First-principles data

Crystal	Space group	Case	Theory	Remark	Result	expt.
BeHgF₄	Fddd	-	r²SCAN+rVV10	-	average volume per atom 12.3 Å^3/atom	-
1.15 µm of Al3InAs4, doped to 1e15 cm⁻³	-	-	band-to-band tunnelling in the simulated diode, from HSE06-matched PBE bands	an upper limit	base-10 logarithm of the tunnel current density at breakdown -20 A/cm²	-
RePbO₃	Pm3̄m	-	DFT (r2SCAN)	-	average volume per atom 12.8 Å^3/atom	-
GeTe	-	two-dimensional crystal, under an in-plane biaxial strain of +1%	PET-MAD-S 1.6 (machine-learned potential)	without LO-TO splitting	ω_max(Γ) 200 cm^-1	-
hexagonal close-packed Li	-	-	DFT (r2SCAN)	-	density of electronic states g(E) within roughly 0.4 eV on either side of the Fermi level 0.434 states/eV per atom; polarization-averaged intraband plasma energy 6.755 eV; unscreened plasma energy in the basal plane 6.668 eV; ωp ∥ c 6.925 eV; direction-averaged resistivity scaling figure of merit (ρ0λ) 9.869 10⁻¹⁶ Ω m²; product of resistivity and electron mean free path in the ab plane 10.03 10⁻¹⁶ Ω m²	Li (Im-3m): plasma energy 6.4 eV (by fitting optical data), plasma energy 6.4 eV (Drude fit to optical data)
BiRb₃ (0001) surface	P6₃/mmc	17.4 Å thick	DFT-PBE	doubtful	work function Φ 2.18 eV	-
ordered In₀.₂₅Ga₀.₇₅Sb	P4̄m2	-	PET-OMAD-S (machine-learned potential)	without LO-TO splitting	ω_max(Γ) 212 cm^-1	-
NbCoBa₂O₆	P4/mbm	-	r²SCAN+U	-	theoretical band-gap energy 1.03 eV	-